compound & symmetry & method & result & expt. \\
\hline
C20H17NO2 & P1 & hybrid DFT (HSE06) & computed minimum direct band gap 3.32 eV; computed E$_{g}$ (with SOC) 3.28 eV & - \\
cubic Ba$_{4}$SiP$_{4}$ & P-43n & hybrid DFT (HSE06) & computed minimum direct band gap 1.75 eV; computed E$_{g}$ (with SOC) 1.73 eV & - \\
rhombohedral Sr$_{6}$YAl(BO$_{3}$)$_{6}$ & R-3 & hybrid DFT (HSE06) & computed minimum direct band gap 6.85 eV; computed E$_{g}$ (with SOC) 6.82 eV & - \\
orthorhombic Cs$_{4}$Zn$_{2}$PbGe & Amm2 & hybrid DFT (HSE06) & computed minimum direct band gap 0.72 eV; computed E$_{g}$ (with SOC) 0.68 eV; computed lowest direct bandgap including spin-orbit interaction 0.68 eV & - \\
melilite-type Ba$_{2}$MnGe$_{2}$O$_{7}$ & - & r2SCAN+U & computed minimum direct band gap 2.65 eV & - \\
monoclinic Ga$_{5}$As$_{3}$Te$_{3}$ & Cm & hybrid DFT (HSE06) & computed minimum direct band gap 0.94 eV & - \\
tetragonal ordered Mg$_{0.75}$Hg$_{0.25}$Te & I-42m & hybrid DFT (HSE06) & computed minimum direct band gap 2.24 eV; computed E$_{g}$ (with SOC) 1.96 eV & - \\
monoclinic Co$_{3}$(AsO$_{4}$)$_{2}$ & P2$_{1}$/c & hybrid DFT (HSE06) & computed minimum direct band gap 3.60 eV & - \\
Ga3SbP2 & Imm2 & hybrid DFT (HSE06) & computed minimum direct band gap 1.43 eV; computed E$_{g}$ (with SOC) 1.35 eV; ρ 4.74 g cm⁻³; ΔE vs. competing phases 47 meV/atom & Ga3SbP2 (alloy, F-43m): band gap 1.7 eV (film, spectroscopic ellipsometry) \\
monoclinic Mg$_{2}$(CH$_{2}$O$_{2}$N)(BO$_{3}$) & C2 & hybrid DFT (HSE06) & computed minimum direct band gap 6.28 eV & - \\
monoclinic Mg$_{3}$(AsO$_{4}$)$_{2}$ & P2$_{1}$/c & hybrid DFT (HSE06) & computed minimum direct band gap 6.00 eV; computed E$_{g}$ (with SOC) 5.98 eV & - \\
cubic Cs$_{2}$NaNbI$_{6}$ & Fm-3m & hybrid DFT (HSE06) & computed minimum direct band gap 1.57 eV & - \\